Ba₂CaCu₂HgO₆ (space group P4/mmm) by r²SCAN → maximum on-site magnetic moment 0.47 μ_B, Js 0.00 T, lowest energy among non-FM spin configurations, referenced to FM -44 meV per magnetic atom
Ba3GaO5 (space group Pnma) by r²SCAN (remark: the magnetic order is undecided) → maximum on-site magnetic moment 0.34 μ_B, Js 0.07 T, magnitude of the spin polarization at the Fermi level 100 %, lowest energy among non-FM spin configurations, referenced to FM 1 meV per magnetic atom
VOSe (space group C2/m) by r2SCAN+rVV10 → maximum on-site magnetic moment 1.46 μ_B, Js 0.00 T, magnitude of the spin polarization at the Fermi level 0.00 %, lowest energy among non-FM spin configurations, referenced to FM -34 meV per magnetic atom
NiTi₂O₂(PO₄)₂ (space group P2₁/c) by r2SCAN+U (remark: the magnetic order is undecided) → maximum on-site magnetic moment 1.71 μ_B, Js 0.14 T, lowest energy among non-FM spin configurations, referenced to FM 0.0 meV per magnetic atom
Ce₂Ni₃Ga₅ (space group Ibam) by r²SCAN → maximum on-site magnetic moment 0.81 μ_B, Js 0.00 T, magnitude of the spin polarization at the Fermi level 0.00 %, lowest energy among non-FM spin configurations, referenced to FM -21 meV per magnetic atom
V₃Fe₃Sn₄ (space group P-1) by r²SCAN → maximum on-site magnetic moment 2.75 μ_B, Js 0.00 T, magnitude of the spin polarization at the Fermi level 0.00 %
ZrNb₂Fe₄Si (space group R3m) by GGA-PBEsol → maximum on-site magnetic moment 1.55 μ_B, Js 0.00 T, magnitude of the spin polarization at the Fermi level 0.00 %, lowest energy among non-FM spin configurations, referenced to FM -17 meV per magnetic atom
pyrolusite (MnO₂) by r²SCAN → maximum on-site magnetic moment 2.39 μ_B, Js 0.00 T, lowest energy among non-FM spin configurations, referenced to FM -59 meV per magnetic atom; vs measured: ordered moment 2.34 μB (for Mn)
Mn₇C (space group Cmmm) by r²SCAN (remark: the magnetic order is undecided) → maximum on-site magnetic moment 4.36 μ_B, Js 0.00 T, magnitude of the spin polarization at the Fermi level 0.00 %
Zr2Mn5Sn3 (space group R3m) by r²SCAN → maximum on-site magnetic moment 3.69 μ_B, Js 1.04 T, magnitude of the spin polarization at the Fermi level 25 %, lowest energy among non-FM spin configurations, referenced to FM 10 meV per magnetic atom
Gd₂MgO₄ (space group Pnma) by r²SCAN → maximum on-site magnetic moment 6.85 μ_B, Js 0.00 T, lowest energy among non-FM spin configurations, referenced to FM -4 meV per magnetic atom
GdPb₃ (space group Pm-3m) by r2SCAN+rVV10 → maximum on-site magnetic moment 7.18 μ_B, Js 0.00 T, magnitude of the spin polarization at the Fermi level 0.00 %, lowest energy among non-FM spin configurations, referenced to FM -19 meV per magnetic atom
CrAgAl₂ (space group P-3m1) by r²SCAN (remark: the magnetic order is undecided) → maximum on-site magnetic moment 2.81 μ_B, Js 0.00 T, magnitude of the spin polarization at the Fermi level 0.00 %
HfFe (space group Pm-3m) by r²SCAN → maximum on-site magnetic moment 0.92 μ_B, Js 0.00 T, magnitude of the spin polarization at the Fermi level 0.00 %, lowest energy among non-FM spin configurations, referenced to FM -14 meV per magnetic atom
TiMn (space group Pm-3m) by r²SCAN (remark: the magnetic order is undecided) → maximum on-site magnetic moment 2.53 μ_B, Js 0.40 T, magnitude of the spin polarization at the Fermi level 76 %, lowest energy among non-FM spin configurations, referenced to FM 1 meV per magnetic atom
LaAc₄Pt₄ (space group C2/m) by r²SCAN (remark: the magnetic order is undecided) → maximum on-site magnetic moment 0.01 μ_B, Js 0.01 T, magnitude of the spin polarization at the Fermi level 5 %
CoFeTe₂ (space group Pc) by r²SCAN → maximum on-site magnetic moment 3.19 μ_B, Js 0.00 T, lowest energy among non-FM spin configurations, referenced to FM -133 meV per magnetic atom
LaNiInRuO₆ (space group C2) by r2SCAN+U → maximum on-site magnetic moment 1.67 μ_B, Js 0.00 T, lowest energy among non-FM spin configurations, referenced to FM -14 meV per magnetic atom
Y₂Ni₂S₅ (space group Cmc2₁) by r2SCAN+rVV10 → maximum on-site magnetic moment 1.32 μ_B, Js 0.00 T
K₂MnH₄ (space group Pnma) by r²SCAN → maximum on-site magnetic moment 3.37 μ_B, Js 0.00 T, lowest energy among non-FM spin configurations, referenced to FM -31 meV per magnetic atom
NaLaTc₂O₆ (space group Pmc2₁) by HSE → maximum on-site magnetic moment 1.50 μ_B, Js 0.00 T, lowest energy among non-FM spin configurations, referenced to FM -249 meV per magnetic atom
B2 HfCo (space group Pm-3m) by r²SCAN → maximum on-site magnetic moment 1.44 μ_B, Js 0.35 T, magnitude of the spin polarization at the Fermi level 63 %, lowest energy among non-FM spin configurations, referenced to FM 34 meV per magnetic atom
Y₂MnNi₂ (space group Cmce) by r²SCAN → maximum on-site magnetic moment 3.68 μ_B, Js 0.00 T, magnitude of the spin polarization at the Fermi level 0.00 %, lowest energy among non-FM spin configurations, referenced to FM -33 meV per magnetic atom
Rb₂Cu₃O₄ (space group R-3m) by r2SCAN+U+rVV10 (remark: the magnetic order is undecided) → maximum on-site magnetic moment 0.58 μ_B, Js 0.24 T, lowest energy among non-FM spin configurations, referenced to FM 0.0 meV per magnetic atom